First-principles data

compound & symmetry & case & theory & remark & result & measured \\
\hline
trigonal SrGeTeO₆ & P312 & - & HSE06+D3 & - & theoretical min. direct gap 5.59 eV; D_calc 5.40 g/cm^3 & - \\
C6ON2S4F & Cmc21 & - & DFT-HSE06 & - & theoretical min. direct gap 0.05 eV & - \\
CsFeF4 & Pmma & - & DFT-HSE06 & - & theoretical min. direct gap 4.89 eV & - \\
tetragonal Cu₂BeSiTe₄ & I4̄2m & - & DFT-HSE06 & - & theoretical min. direct gap 1.06 eV & - \\
rhombohedral Cs₂KIn₃F₁₂ & R3̄m & - & DFT-HSE06 & - & theoretical min. direct gap 6.76 eV; theoretical band gap with SOC 6.76 eV & - \\
Cu4O3 & I41/amd & - & DFT-r2SCAN & - & theoretical min. direct gap 0.71 eV & Cu4O3 (paramelaconite, I41/amd): smallest direct gap = 1.37 eV (film, 300 K, UV-Vis-NIR transmission and reflectance) \\
monoclinic RhF₅ & C2/c & - & DFT-HSE06 & - & theoretical min. direct gap 1.75 eV & - \\
DyBiTe3 & R3m & - & HSE06+D3 & 4f levels left out & theoretical min. direct gap 1.26 eV & - \\
rhombohedral Sr₃(AsO₄)₂ & R3̄m & - & DFT-HSE06 & - & theoretical min. direct gap 6.21 eV; theoretical band gap with SOC 6.14 eV & - \\
orthorhombic KH₃Se₂O₆ & Pbcn & - & DFT-HSE06 & - & theoretical min. direct gap 6.08 eV; theoretical band gap with SOC 6.08 eV & optical gap = 4.88 eV (single crystal, 293 K, optical absorption edge), optical gap = 4.9 eV (single crystal, 298 K, approximate value, optical absorption edge) \\
BaYbCdP2 & Cmc21 & - & DFT-HSE06 & - & theoretical min. direct gap 0.96 eV; theoretical band gap with SOC 0.43 eV; theoretical minimum direct band gap with spin-orbit coupling 0.52 eV & - \\
monoclinic (H₃O)CF₃SO₃ & P2₁/c & - & r²SCAN+rVV10 & - & theoretical min. direct gap 7.34 eV & - \\
1T-PtS2 & P-3m1 & on the r2SCAN+rVV10 structure & B3LYP & it relaxed far from the starting structure & theoretical min. direct gap 1.99 eV & - \\
cubic Cu₂O & Pn3̄m & - & DFT-HSE06 & - & theoretical min. direct gap 1.96 eV; D_calc 6.05 g/cm^3; decomposition energy ΔE_d (compound minus competing phases) -13 meV atom⁻¹ & band gap = 2.17 eV (300 K, direct), density = 6.14 g/cm³ (298 K) \\
orthorhombic Sc₂TeS₂ & Immm & - & HSE06+D3 & - & theoretical min. direct gap 2.00 eV; theoretical band gap with SOC 1.28 eV; D_calc 3.93 g/cm^3; decomposition energy ΔE_d (compound minus competing phases) 43 meV atom⁻¹ & - \\
ZnBeS2 & I-42d & - & DFT-HSE06 & - & theoretical min. direct gap 4.12 eV & - \\
trigonal K₂ThI₆ & P3̄1m & - & DFT-HSE06 & - & theoretical min. direct gap 4.34 eV; theoretical band gap with SOC 3.96 eV; theoretical minimum direct band gap with spin-orbit coupling 4.06 eV & - \\
cubic Ba₂CeRhO₆ & Fm3̄m & - & DFT-HSE06 & - & theoretical min. direct gap 1.64 eV & - \\
CsTe3I & P2 & - & DFT-r2SCAN & - & theoretical min. direct gap 1.89 eV & - \\
orthorhombic LiEuO₂ & Pnma & - & DFT-HSE06 & - & theoretical min. direct gap 3.48 eV & - \\
InAl(BO3)2 & R-3 & - & DFT-HSE06 & - & theoretical min. direct gap 6.06 eV; theoretical band gap with SOC 6.00 eV & - \\
rhombohedral La₆WO₁₂ & R3̄ & - & DFT-HSE06 & - & theoretical min. direct gap 4.63 eV; theoretical band gap with SOC 4.49 eV; theoretical minimum direct band gap with spin-orbit coupling 4.52 eV & - \\
orthorhombic HgCl₂ & Pnma & - & vdW-DF-cx & - & theoretical min. direct gap 2.75 eV & band gap = 4.4 eV \\
orthorhombic Sr₃GeH₂ & Cmcm & - & DFT-HSE06 & - & theoretical min. direct gap 0.77 eV; theoretical band gap with SOC 0.76 eV & - \\
Rb2DyBiSe4 & P2/m & - & DFT-HSE06 & 4f levels left out & theoretical min. direct gap 2.57 eV & - \\
CaLaAgFeO6 & P1 & - & r²SCAN+U & - & theoretical min. direct gap 0.36 eV & - \\
orthorhombic NbIBrCl₂ & Immm & - & DFT-HSE06 & - & theoretical min. direct gap 1.96 eV; theoretical band gap with SOC 1.86 eV; theoretical minimum direct band gap with spin-orbit coupling 1.86 eV & - \\
orthorhombic KLi₂Bi & Pmmn & - & DFT-HSE06 & - & theoretical min. direct gap 0.83 eV; theoretical band gap with SOC 0.50 eV; theoretical minimum direct band gap with spin-orbit coupling 0.50 eV & - \\
Ti3GeO7 & P21/m & - & DFT-HSE06 & - & theoretical min. direct gap 3.28 eV; theoretical band gap with SOC 2.94 eV & - \\
monoclinic K₂CeI₄Cl₂ & C2/m & - & DFT-HSE06 & - & theoretical min. direct gap 1.89 eV; theoretical band gap with SOC 1.59 eV; theoretical minimum direct band gap with spin-orbit coupling 1.72 eV & - \\
GdNiB5O10 & P21/c & - & r²SCAN+U & - & theoretical min. direct gap 4.12 eV & - \\
orthorhombic CaAl₂S₄ & Pnma & - & DFT-HSE06 & - & theoretical min. direct gap 3.89 eV; theoretical band gap with SOC 3.89 eV & CaAl2S4 (Fddd): optical gap = 4.83 eV (at 13 K, by optical absorption, on a single crystal), band gap = 4.83 eV (single crystal, 13 K, optical absorption) \\